According to r2SCAN+rVV10, Pb2CdI6 [P-3m1] has a calculated density of 5.96 g cm⁻³, a ΔE vs. competing phases of 12 meV per atom and a cohesive energy of 2.52 eV per atom.

According to r2SCAN+rVV10, BaAu2I4 [I4_1/a] has a cell volume per atom of 37.7 Å^3/atom.

According to HSE06, TiSiC2 [P-4m2] (biaxial ε_∥ = -1%, (110) plane) has a computed energy band gap of 1.03 eV.

At the r2SCAN+rVV10 level, UB2O6 [Cm] shows a computed energy band gap of 2.85 eV.

According to r2SCAN+D4, AlB2P2As [I-4m2] has a lowest ω_opt(Γ) (< 0 if imaginary) of 156.7 cm^-1.

According to r2SCAN, of the electrons alone, Ba2IrNbO6 [Fm-3m] has a birefringence of 0.000 and a refractive index (RI) of 2.625.

At the r2SCAN level, Sr4NiPtCu2 [P-6m2] shows a total magnetic moment per atom of 0.00 μB/atom.

According to optB88-vdW, LaAgSb2 [P4/nmm] has a cell volume per atom of 27.7 Å^3/atom.

At the r2SCAN level, CsInO2 [P6_3/mmc] shows a heat of formation of -1.64 eV per atom.

Measurements on NiSe (P63/mmc) find a volume of 15.51 Å³/atom (diffraction). At the PBEsol level, sederholmite (NiSe) shows a cell volume per atom of 14.7 Å^3/atom.

At the PBE level, Ag2CuTaSe4 [P-42m] shows a calculated density of 5.71 g cm⁻³, a ΔE vs. competing phases of -7 meV per atom and a cohesive energy of 3.88 eV per atom.

At the optB86b-vdW level, Si2O3Cl2 [P321] shows a heat of formation of -2.32 eV per atom.

At the PET-OMAD-S (machine-learned potential) level, GaBP2 [P3m1] (remark: without LO-TO splitting) shows a top zone-centre optical mode of 699 cm^-1.

At the HSE06 level, CsLi2Cl3 [Pbcn] shows a computed energy band gap of 6.89 eV.

Measurements on Ba2NiOsO6 (Fm-3m) find an ordered moment of 2.13 μB (for Ni, 5 K, neutron powder diffraction in 45 kOe). Measurements on Ba2NiOsO6 (P-3m1) find a saturation moment per atom of 0.071 μB (powder, 5 K, SQUID isothermal magnetization). According to r2SCAN, double perovskite Ba2NiOsO6 has a largest site-resolved magnetic moment of 1.71 μB, a μ_0M of 0.36 T, an unsigned degree of spin polarisation at E_F of 100 % and an energy advantage of parallel spin alignment over the best alternative arrangement of 22 meV per magnetic atom.

When BaBi2O6 (P-31m) is measured, the optical gap is 1.93 eV (diffuse reflectance). At the r2SCANh level, BaBi2O6 [P6_3/mcm] shows a computed E_g^dir of 2.95 eV, a calculated density of 6.95 g cm⁻³ and a ΔE vs. competing phases of -6 meV per atom.